Computed values

When CeGd3S4 (C2/m) is calculated with r2SCAN, the plasma frequency ω_p is 3.80 eV, the rms band velocity at the Fermi level is 4.88 ×10⁵ m/s, the λ × ρ_0 is 19.1 ×10⁻¹⁶ Ω m², the ω_p,min is 3.02 eV, the largest intraband plasma frequency is 4.38 eV and the ρ_0λ along the best axis is 15.4 ×10⁻¹⁶ Ω m².
When chalcopyrite MgSnP2 (temp. 600 K) is calculated with r2SCAN, the cubic anharmonic force as a percentage of the harmonic force at classical thermal displacements is 25, the four-phonon share of heat-carrying phonon scattering in per cent is 15 and the percentage of κ_lat carried by phonon coherences is 2.
When CB electrons in Sr2RuH6 (Fm-3m) is calculated with r2SCAN + SOC, the Seebeck coefficient at 900 K and a carrier concentration of 1e+18 cm⁻³ is -700 μV/K, the Seebeck coefficient at 900 K and a carrier concentration of 1e+19 cm⁻³ is -502 μV/K, the Seebeck coefficient at 900 K and a carrier concentration of 1e+20 cm⁻³ is -306 μV/K and the Seebeck coefficient at 900 K and a carrier concentration of 1e+21 cm⁻³ is -132 μV/K.
We ran r2SCAN on MnPt2Cu (P4/mmm) and found that its colour parameter L* is 80, its CIELAB a* is 1, its b* (CIELAB color) is -3 and its colour coordinate C* (CIELAB) is 3.
When C15 UAl2 (+3% [001] uniaxial strain) is calculated with HISS, the net magnetization is 1.06 μ_B/atom.
When NbCoRhIn (F-43m) is calculated with r2SCAN + SOC, the spin magnetization μ₀M is 0.37 T.
We ran r2SCAN+U on Cr3O4 (I41/amd) and found that its average second-order on-site IFC of Cr atoms is 287 N/m and its average second-order on-site IFC of O atoms is 226 N/m.
When Mg5Rh6P (Immm) is calculated with r2SCAN, the mean Bader atomic volume of magnesium is 5.1 Å^3, the mean Bader atomic volume of rhodium is 21.9 Å^3 and the mean Bader atomic volume of phosphorus is 13.3 Å^3.
We ran r2SCAN+rVV10 with HSE06 band edges on Pb2ZrTiO6(110) [perovskite (100)] contacted by Cr3C2(100) (remark: this method failed a lab check: a barrier's change between two metals on one substrate) and found that its hole Schottky barrier is 2.84 eV.
When VMo2CrN4 (P3m1) is calculated with vdW-DF2, the density of electronic states g(E) within roughly 0.4 eV on either side of the Fermi level is 0.430 states/eV per atom.
We ran r2SCAN with HSE06 band edges on an interstitial H atom in ordered Sc0.125Al0.875N (Cm) and found that its (+/−) thermodynamic transition level above the valence band edge is 3.35 eV and its (+/−) thermodynamic transition level below the conduction band edge is 2.00 eV.
Measurements on ZnS (F-43m) find a thermal conductivity of 27 W/(m K) (300 K). When 8H-ZnS (P63mc) (temp. 300 K) is calculated with r2SCAN, the lattice heat conductivity is 29 W/m·K, the isotopically pure κ_ph is 31 W/m·K, the lattice thermal conductivity at a grain size of 100 nm is 8.9 W/m·K, the lattice thermal diffusivity is 15 mm²/s, the isochoric heat capacity per unit volume is 1.91 MJ/(m³ K) and the heat-capacity-weighted anharmonic linewidth-to-frequency ratio in percent is 1.8.
When FrTlPb (Cm) is calculated with r2SCAN, the DOS at E_F is 0.40 per eV per atom.
We ran r2SCAN + SOC on holes in BaSrGa4O8 (Imm2) (remark: The holes are so heavy that they may hop rather than move in bands, which the calculation assumes) and found that its Seebeck coefficient at 600 K and a carrier concentration of 1e+18 cm⁻³ is 845 μV/K, its Seebeck coefficient at 600 K and a carrier concentration of 1e+19 cm⁻³ is 647 μV/K, its Seebeck coefficient at 600 K and a carrier concentration of 1e+20 cm⁻³ is 449 μV/K and its Seebeck coefficient at 600 K and a carrier concentration of 1e+21 cm⁻³ is 254 μV/K.
When Lu4Ru7Ge6 (Im-3m) is calculated with r2SCAN, the second-order elastic constant C11 is 270 GPa, the second-order elastic constant C12 is 113 GPa and the second-order elastic constant C44 is 91.7 GPa.
We ran r2SCAN on IrZn3 (P63/mmc) and found that its ΔE_f is -0.23 eV per atom.
When Ba5C2F2 (C2/m) is calculated with r2SCAN (remark: the magnetic order is undecided), the net magnetization is 0.00 μ_B/atom.
We ran PBEsol on SrPdZnSn2(100) (P4/nmm) (thickness t = 4.5 Å) and found that its E_vac − E_F is 3.90 eV.
We ran r2SCAN on TlAg(CO3)2 (R-3) and found that its hull distance is 0.0 meV atom⁻¹, its cohesive energy of the solid is 4.82 eV per atom, its crystal density is 5.82 g cm⁻³ and its heat of formation with spin-orbit effects included is -1.082 eV per atom.
We ran r2SCAN on Ca7Pd2Au2 (Imm2) and found that its C_abs/V of a small sphere in water (400–700 nm) is 43 μm²/μm³ and its C_abs/V of a small sphere in water (700–1350 nm) is 5.2 μm²/μm³.
We ran r2SCAN on Nd4GaSbS9 (Aea2) and found that its b-axis electron effective mass is 1.2 m0, its effective mass of electrons along the crystallographic c axis is 2.5 m0 and its a-axis electron effective mass is 2.9 m0.
We ran r2SCAN+U on Ac4MgCr3O12 (P-1) and found that its hull distance is 3 meV atom⁻¹, its crystal density is 8.64 g cm⁻³ and its heat of formation with spin-orbit effects included is -3.203 eV per atom.
We ran HSE06 + SOC on the interface of Al0.75Ga0.25As0.1875Sb0.8125 with InAs, pseudomorphic on AlP0.125Sb0.875(001) and found that its band offset CBM(InAs) − CBM(Al0.75Ga0.25As0.1875Sb0.8125) is -1.301 eV, its band offset VBM(Al0.75Ga0.25As0.1875Sb0.8125) − VBM(InAs) is 0.200 eV, its calculated band gap of Al0.75Ga0.25As0.1875Sb0.8125 is 1.405 eV and its calculated band gap of InAs is 0.304 eV.
We ran r2SCAN on TiMnFeSn (F-43m) and found that its unscreened Drude plasma energy is 2.95 eV, its lowest plasmon energy is 16.38 eV, its solar energy absorption of an opaque layer is 48 %, its visible transmittance T_vis at a film thickness of 10 nm is 22 % and its average interband ε₂ between 800 and 2500 nm is 26.